DFT results

With r2SCAN with HSE06 band edges, we obtain for F incorporated on the O sublattice in Li₈Nb₂O₉ (space group P1̄, no. 2) (2i site at (0.02, 0.36, 0.86)) (remark: further charges may be stable) an E(+/0) - E_VBM of 3.96 eV.
With r2SCAN+rVV10, we obtain for the interface between In(101) and TiSi(210) a work of separation W_sep of 1.50 J/m², a min(W_sep, 2γ_metal) of 1.03 J/m², a Young contact angle θY of 0 ° and an equilibrium interface separation deq of 2.09 Å.
Calculations on PHF₂ (space group P2₁2₁2₁, no. 19) with r2SCAN+rVV10 shifted to the HSE06 gap yield a photon energy at which the direct absorption coefficient reaches 1 μm⁻¹ of 4.34 eV, a calculated energy difference ΔE (absorption onset minus band gap) of 0.03 eV, a photon energy at which the direct absorption coefficient reaches 10 μm⁻¹ of 4.35 eV, an α_dir(589 nm) of 0.00 per μm and a η_max of an ideal 0.5 μm thick solar cell (direct transitions only) of 0.0 %.
Calculations on the (101) surface plane of C₃H₆KO₇P (space group P2₁2₁2₁, no. 19) (H (out of KH) termination above H (out of HC), HO₂ (out of KHO₃), KO (out of KHO₃), O, C (out of HC), P, C, H, K (out of KH) and H, from the bulk band edges) with r2SCAN+rVV10 yield a surface electron affinity (EA) of 0.40 eV.
As measured, SrZnSb2 (Pnma) has a volume of 28.08 Å³/atom (diffraction). Calculations on SrZnSb₂ (space group Pnma, no. 62) with r2SCAN+rVV10 yield an average volume per atom of 27.6 A^3/atom.
With DFT (r2SCAN), we obtain for an isolated Nb impurity in Zr₃V₃C (space group Fd3̄m, no. 227) (remark: it replaces V; with a chemical potential of 0.0 eV for the replaced atom) a dissolution energy from the elemental solute of -0.03 eV.
In the lab, unstrained BaSbO3 (breathing-distorted cubic perovskite, Fm-3m) shows a smallest direct gap of 2.54 eV (powder, 300 K, diffuse reflectance spectroscopy). Calculations on BaSbO₃ (space group R3̄, no. 148) ((112̄0)-plane biaxial strain: -1.5%) with evGW@r2SCAN yield a calculated lowest direct bandgap of 3.169 eV.
Calculations on K₃PmHo₂S₆ (space group C2/m, no. 12) with r2SCAN+rVV10 yield a m*_DOS (electrons) of 1.4 m_0, a Nc at room temperature of 4.1e+19 cm⁻³, a spacing of the two lowest CBs of 0.47 eV, an effective hole mass of 0.88 m_0, a mdh* of 1.6 m_0 and an effective density of states at the valence band edge at room temperature of 5.3e+19 cm⁻³.
Calculations on MoRh₂Pt₂ (space group C2/m, no. 12) with DFT (r2SCAN) yield an elastic tensor component C44 of 180 GPa, an elastic tensor component C55 of 123 GPa, an elastic tensor component C66 of 161 GPa, an elastic tensor component C15 of 32.3 GPa, an elastic tensor component C25 of 1.9 GPa and an elastic tensor component C35 of -31.9 GPa.
Calculations on K₂Se₃ (space group Cmc2₁, no. 36) with r2SCAN+rVV10 yield a root-mean-square displacement of K along one axis at 298 K of 0.156 Å and a root-mean-square displacement of Se along one axis at 298 K of 0.140 Å.
With DFT (r2SCAN), we obtain for Cs₂RbCdF₅ (space group Immm, no. 71) a ΔE_hull of 45 meV/atom, a cohesive energy of 3.60 eV per atom and a mass per unit volume of 4.68 g/cm³.
Calculations on Cr₃V(PO₄)₆ (space group P1, no. 1) with r2SCAN+U yield a modulus of rigidity (G) of 46.1 GPa, a tensile modulus of 111 GPa, a lateral contraction ratio ν of 0.20, a mass per unit volume of 3.09 g/cm³, a B of 62.5 GPa and a universal anisotropic index of 0.48.
With DFT (r2SCAN), we obtain for La₂AgP₂O (space group C2/m, no. 12) a modulus of rigidity (G) of 36.0 GPa, a tensile modulus of 94.5 GPa, a lateral contraction ratio ν of 0.31, a mass per unit volume of 6.05 g/cm³, a B of 80.4 GPa and a universal anisotropic index of 1.3.
With r2SCAN+U+rVV10, we obtain for Ca₃Fe₂O₅Cl₂ (space group I4/mmm, no. 139) an average electron effective mass of 26.00 m_0.
With DFT (r2SCAN), we obtain for Sc4AsSe3 (space group Cmmm) a mean Bader effective charge QB of Sc of 1.61 e, a mean Bader effective charge QB of As of -1.92 e and a mean Bader effective charge QB of Se of -1.51 e.
With r2SCAN + spin-orbit coupling, we obtain for CB electrons in BaAg₂SiSe₂S₂ (space group C2, no. 5) a S (300 K, doping 1e+18 cm⁻³) of -325 μV K⁻¹, a S (300 K, doping 1e+19 cm⁻³) of -146 μV K⁻¹ and a S (300 K, doping 1e+20 cm⁻³) of -51 μV K⁻¹.